Calculated properties

Task: estimate the r2SCAN meta-GGA result for titanium copper silver fluoride (TiCuAgF8) in P3m1 (at 16 GPa).
Answer: lattice parameter a 6.075 angstrom, unit cell dimension c 3.905 angstrom, D_calc 4.940 g cm⁻³, mean nearest-neighbor separation 1.873 angstrom, shortest bond length from F to its first coordination sphere 1.828 angstrom and first-shell F bond distance (max.) 1.955 angstrom

Task: estimate the r2SCAN meta-GGA result for silver copper bromide (Ag3CuBr8) in R-3m (at 1 GPa).
Answer: lattice parameter a 9.373 angstrom, unit cell dimension c 11.81 angstrom, D_calc 5.691 g cm⁻³, mean nearest-neighbor separation 2.580 angstrom, shortest bond length from Br to its first coordination sphere 2.508 angstrom and first-shell Br bond distance (max.) 2.720 angstrom

As measured, C6H12N2O4 (P-1) has a = 5.068, b = 5.592, c = 7.247 Å (single crystal, 120 K, single-crystal X-ray diffraction, on the paper's own axes).
Q: What does HSE06+D3 give for C6H12N2O4 in P-1 (at 4 GPa)?
A: The lattice parameter a is 4.812 angstrom, the length of lattice vector b is 5.388 angstrom, the unit cell dimension c is 6.800 angstrom, the D_calc is 1.722 g cm⁻³, the mean nearest-neighbor separation is 1.111 angstrom and the shortest bond length from N to its first coordination sphere is 1.025 angstrom.

Task: estimate the r2SCAN+rVV10 result for TiMnTe4 in C2/m (+1.6% biaxial strain in the (100) plane).
Answer: lattice parameter a 14.23 angstrom, length of lattice vector b 3.915 angstrom, unit cell dimension c 6.714 angstrom, D_calc 6.158 g cm⁻³, mean nearest-neighbor separation 2.744 angstrom and shortest bond length from Mn to its first coordination sphere 2.734 angstrom